DFT results

* BaMgSiO4 (space group P63, hexagonal): GGA-PBE energy of formation -2.9 eV/atom
* CuAu-I Ga0.5Al0.5As, [001] axis strained uniaxially by -0.8%: AM05 (remark: doubtful) mean electron mass 0.08 m_e
* RbCdCl3 (space group Pnma): r²SCAN hole self-trapping energy 0.90 eV, depth of the self-trapped hole's level 2.68 eV, hole hopping barrier 0.21 eV
* calcium palladium germanide (Ca5Pd2Ge) (space group Ima2, orthorhombic): r²SCAN density 3.77 g/cm³, energy above competing phases 82 meV/atom, cohesive energy 3.39 eV/atom, states at Fermi level 0.41 per eV per atom
* niobium beryllium carbide (NbBe4C3) (space group R-3m, rhombohedral): r²SCAN energy of formation -0.3 eV/atom
* Mo-Pt compound MoPt2 (space group Immm, orthorhombic): r²SCAN lattice constant a 2.760 Å, lattice constant b 3.961 Å, lattice constant c 8.314 Å, density 17.76 g/cm³, mean distance to the nearest neighbour 2.731 Å; vs measured: a = 2.748, b = 3.915, c = 8.238 Å (diffraction, on the paper's own axes)
* YScO3 (space group Pnma): r²SCAN density 4.93 g/cm³, energy above competing phases 15 meV/atom, cohesive energy 7.19 eV/atom; vs measured: density 4.931 g/cm³ (perovskite, from unit-cell volume)
* CsTlAs2F12 (space group P-1), -3.6% biaxial strain in the (001) plane: GGA-PBE calculated smallest direct gap 4.878 eV
* Cs2SbBr6 (space group Fm-3m, cubic): r²SCAN+rVV10 least plasma energy over polarisations 1.45 eV, share of sunlight that a flat surface absorbs 87 %, plasmonic quality −ε1/ε2 at 633 nm 0.00, reflectance at 633 nm 12 %
* rock-salt SrSe (space group Fm-3m): GGA-PBEsol shear modulus (Hill average) 29.16 GPa, Young's modulus (Hill average) 72.02 GPa, elastic constant C11 106.6 GPa, elastic constant C12 14.66 GPa, elastic constant C44 21.33 GPa
* CdGa4Sb4Te (space group Imm2, orthorhombic): r²SCAN+rVV10 density 5.65 g/cm³, energy above competing phases 30 meV/atom, cohesive energy 2.95 eV/atom
* β-cristobalite SiO2 (space group I-42d, tetragonal): GGA-PBEsol elastic constant C33 82.64 GPa, elastic constant C44 21.31 GPa, Poisson's ratio (Hill average) 0.058, longitudinal speed of sound in a polycrystal 5.305 km/s, transverse speed of sound in a polycrystal 3.634 km/s, elastic Debye temperature 476.1 K; vs measured: SiO2 (amorphous, fused quartz): longitudinal speed of sound 5.96 km/s; SiO2 (amorphous, vitreous silica): transverse speed of sound 3750 m/s (ultrasonics); SiO2 (amorphous, vitreous): Poisson's ratio 0.17 (298 K); SiO2 (quartz, P3121): Debye temperature 560 K (single crystal, low-temperature limit)